DFT results

Task: estimate the PBE0@PBE result for ZnO in F-43m.
Answer: calculated widest gap near the Fermi level 3.086 eV and calculated gap between filled and empty levels 3.086 eV
Experiment gives it a band gap of 3.27 eV (zinc blende).

Task: estimate the HSE06+D3(BJ) result for Sn5S7Se3 in P3m1.
Answer: calculated widest gap near the Fermi level 1.409 eV and calculated gap between filled and empty levels 1.409 eV
Experimentally, SnS1.4Se0.6 (alloy, P-3m1) has a band gap of 1.65 eV (300 K, optical absorption).

Task: estimate the vdW-DF-C09 result for a neutral Se vacancy (site 2 of 2) in KAg3Se2 in C2/m (36-atom cell).
Answer: calculated widest gap near the Fermi level 0.549 eV and calculated gap between filled and empty levels 0.549 eV
When undoped KAg3Se2 (C2/m) is measured, the optical gap is 1.0 eV (roughly, an indirect gap, at an unstated temperature, by UV–vis spectroscopy).

Q: What does r2SCAN give for ordered Sc₀.₂₅In₀.₇₅N in Pm?
A: The calculated widest gap near the Fermi level is 1.045 eV and the calculated gap between filled and empty levels is 1.045 eV.